According to r²SCAN, FeB-type YNi (Pnma, No. 62) has an rms Fermi velocity √⟨v_F²⟩ of 0.38 ×10⁶ m/s, a ħω_ln of 12 meV, a ħω̄_2 of 14 meV, a λ⟨ω²⟩ of 78 meV², a λ-weighted median phonon energy of 13 meV and a maximum phonon energy of 24 meV.
According to r²SCAN, NaSc₆HfTa₂C₆Cl₆ (C2/m, No. 12) has an E_f of -1.56 eV per atom.
At the r2SCAN+rVV10 level, Tl₂Hg₂ZrI₆ (C2/m, No. 12) shows an iodine 5p occupation number per atom of 5.2 and a normalized first moment of the occupied I 5p projected density of states about the VBM of -2.37 eV.
According to r²SCAN, La₇Pt₂Ag₂ (Imm2, No. 44) has a DOS at EF with SOC of 0.92 per eV per atom.
According to r²SCAN, silver metagermanate (P2₁2₁2₁, No. 19) has a density of 6.50 g/cm3, an energy relative to competing phases of 15 meV per atom and a cohesive energy per atom of 4.00 eV per atom.
At the r²SCAN level, Ho₂Te₄O₁₁ (C2/c, No. 15) (remark: 4f levels left out) shows a hull distance of 0.0 meV per atom, a density of 6.91 g/cm3 and a ΔHf (incl. SOC) of -2.000 eV per atom.
According to r²SCAN, Li2AgGe (R-3m) has a bulk modulus of 57 GPa.
According to r²SCAN, fergusonite lutetium niobate ([010] axis strained by +2%, remaining dimensions unchanged) has a calculated electronic band gap of 4.10 eV.
According to r²SCAN, Nb₂AuGa (P4/mmm, No. 123) has a Re(ε) at 633 nm of -1.9 and an absorptive part ε2 of the complex permittivity for 633 nm light of 19.
At the HSE level, CaAgFeF6 (P42nm) shows an optical permittivity ε_opt of 2.35, a refraction index of 1.53, a birefringence Δn of 0.021, a sub-bandgap reflectance of 0.044 and an electronic polarisability of 9.83 Å³ per formula unit.
At the r²SCAN level, V12Ga3Al (Pmmm) shows a net spin moment of 0.00 Bohr magnetons per atom.
Experimentally, RuAl (Pm-3m) has a band gap of 0 eV (metallic, no gap). At the r2SCAN+SOC level, ruthenium aluminide (I4₁/amd, No. 141) shows a calculated electronic band gap of 0.00 eV.